Calculated properties

Compound & Space group & System & Theory & Result & experiment \\
\hline
orthorhombic YTcRu & Amm2 & - & DFT (r2SCAN) & net magnetic moment 0.00 μB per atom & - \\
tetragonal HfCoGa$_{2}$ & I4mm & - & r²SCAN+DMFT at 600 K with a fixed double counting & magnetic ions' share of the states at the poorer edge of the gap by DMFT, taken as 0 if there is no gap or a wide band sets it 0.00 % & - \\
orthorhombic CaAuGa (1 0 1) surface & Pnma & Ca$_{2}$Au termination above Ga & DFT (r2SCAN) & work function 2.96 eV & - \\
hexagonal ScTi$_{3}$N$_{2}$ (10$\bar{1}$3) surface & P6$_{3}$/mmc & - & DFT (r2SCAN) & surface energy 2.10 J/m² & - \\
tetragonal Cs$_{2}$KGa$_{9}$ & I$\bar{4}$m2 & - & DFT (r2SCAN) & hole mass (in the ab plane) 0.17 m_e; hole mass (along c) 0.95 m_e & - \\
Ba4ZnO & Cmcm & - & DFT (r2SCAN) & calculated band gap 0.00 eV & - \\
trigonal BaIrRhO$_{6}$ & P312 & uniaxially strained by -0.5% along [0001] & MN15-L & density of states within about 0.2 eV of the Fermi level 0.339 states/eV per atom & - \\
tetragonal YCu$_{2}$Sn$_{2}$ & P4/nmm & under biaxial strain of -1% in the (001) plane & r²SCAN+D3(BJ)-ATM & volume 19.8 Å³ per atom & - \\
tetragonal BeSe (1 0 0) surface & P4$_{2}$/mnm & Be termination above Se & DFT (r2SCAN) & surface energy 0.34 J/m² & - \\
tetragonal ScZrRuAg & P4mm & - & DFT (r2SCAN) & calculated band gap 0.00 eV & - \\
cubic Fr$_{2}$CeAgBr$_{6}$ & Fm$\bar{3}$m & - & r²SCAN+U & nearest neighbours (Ag–Br) 2.85 Å; nearest neighbours (Ce–Br) 2.90 Å; nearest neighbours (Fr–Br) 4.07 Å & - \\
orthorhombic Mg$_{2}$SiO$_{4}$ & Pnma & - & DFT (r2SCAN) & volume 9.2 Å³ per atom & volume 10.34 Å³/atom (diffraction) \\